DFT results

tetragonal Ba₃PtO₄ (I4/mmm, #139), biaxially strained by +1% in the (001) plane by HSE06 (remark: without LO-TO splitting) -> highest phonon wavenumber at q = 0 (without LO–TO splitting) 614 1/cm
monoclinic LiInZrSe₃ (P2₁/m, #11) by PBEsol (remark: without LO-TO splitting) -> highest phonon wavenumber at q = 0 (without LO–TO splitting) 431 1/cm
tetragonal AgZn₂MnSe₄ (I4̄2m, #121) by r2SCAN (remark: without LO-TO splitting) -> highest phonon wavenumber at q = 0 (without LO–TO splitting) 244 1/cm
orthorhombic ordered Hg₀.₂₅Mg₀.₇₅Te (Amm2, #38), uniaxially strained by -2% along [001] by r2SCAN (remark: without LO-TO splitting) -> highest phonon wavenumber at q = 0 (without LO–TO splitting) 278 1/cm
Ba3La2Ti2Nb2O15 (P-3m1) by r2SCAN (remark: has imaginary modes; without LO-TO splitting) -> highest phonon wavenumber at q = 0 (without LO–TO splitting) 828 1/cm
TaPt (Pm-3m) by PBEsol (remark: without LO-TO splitting) -> highest phonon wavenumber at q = 0 (without LO–TO splitting) 39 1/cm
trigonal ZnHg₂SeTe₂ (P3m1, #156) by PET-OMat-S (machine-learned potential) (remark: without LO-TO splitting) -> highest phonon wavenumber at q = 0 (without LO–TO splitting) 172 1/cm
hexagonal Nb₄InSnC₂ (P6̄m2, #187) by PBEsol (remark: without LO-TO splitting) -> highest phonon wavenumber at q = 0 (without LO–TO splitting) 648 1/cm
BaMgSe2O6 (R-3) by SevenNet-0+D3(BJ) (machine-learned potential) (remark: without LO-TO splitting) -> highest phonon wavenumber at q = 0 (without LO–TO splitting) 787 1/cm
CaInGeH (P3m1) by PBEsol (remark: without LO-TO splitting) -> highest phonon wavenumber at q = 0 (without LO–TO splitting) 1135 1/cm
monoclinic RuAsTe (P2₁/c, #14), strained +1.8% in shear between [100] and [010] by MACE-MPA-0 (machine-learned potential) (remark: without LO-TO splitting) -> highest phonon wavenumber at q = 0 (without LO–TO splitting) 276 1/cm
cubic ordered ZnSe₀.₇₅S₀.₂₅ (P4̄3m, #215) by r2SCAN (remark: without LO-TO splitting) -> highest phonon wavenumber at q = 0 (without LO–TO splitting) 284 1/cm
orthorhombic Sr₂CuGa₃ (Pmm2, #25) by PBEsol (remark: without LO-TO splitting) -> highest phonon wavenumber at q = 0 (without LO–TO splitting) 214 1/cm
cubic LiTaIrAl (F4̄3m, #216) by PET-MAD-S 1.6 (machine-learned potential) (remark: without LO-TO splitting) -> highest phonon wavenumber at q = 0 (without LO–TO splitting) 431 1/cm
monoclinic dibarium trisilicate (P2₁, #4) by r2SCAN (remark: without LO-TO splitting) -> highest phonon wavenumber at q = 0 (without LO–TO splitting) 1163 1/cm
tetragonal NbIr₄ (I4/m, #87) by HSE06 (remark: without LO-TO splitting) -> highest phonon wavenumber at q = 0 (without LO–TO splitting) 195 1/cm
monoclinic KCuH₂ (C2/m, #12) by PET-OMAD-S (machine-learned potential) (remark: without LO-TO splitting) -> highest phonon wavenumber at q = 0 (without LO–TO splitting) 1372 1/cm
rhombohedral Sr₂Pt₃Ge (R3̄m, #166) by PBEsol (remark: without LO-TO splitting) -> highest phonon wavenumber at q = 0 (without LO–TO splitting) 192 1/cm
tetragonal ordered HgSe₀.₅Te₀.₅ (I4̄2d, #122), fixed Cd₂SeTe cell by r2SCAN (remark: without LO-TO splitting) -> highest phonon wavenumber at q = 0 (without LO–TO splitting) 167 1/cm
tetragonal MoPdNi₂Ge₂ (P4mm, #99) by r2SCAN (remark: without LO-TO splitting) -> highest phonon wavenumber at q = 0 (without LO–TO splitting) 285 1/cm
chalcopyrite copper gallium selenide (I4̄2d, #122), uniaxially strained by -0.8% along [100] by PBEsol (remark: without LO-TO splitting) -> highest phonon wavenumber at q = 0 (without LO–TO splitting) 245 1/cm; vs experimental value: unstrained CuGaSe2 (I-42d): highest zone-centre phonon = 257 cm⁻¹ (polarised infrared reflectivity)
Cs2CeBr4Cl2 (C2/m) by r²SCAN+rVV10 (remark: without LO-TO splitting) -> highest phonon wavenumber at q = 0 (without LO–TO splitting) 271 1/cm
Sb2SeSTe (Cc) by r2SCAN (remark: without LO-TO splitting) -> highest phonon wavenumber at q = 0 (without LO–TO splitting) 317 1/cm
1T-silicon ditelluride by rVV10 (remark: without LO-TO splitting) -> highest phonon wavenumber at q = 0 (without LO–TO splitting) 266 1/cm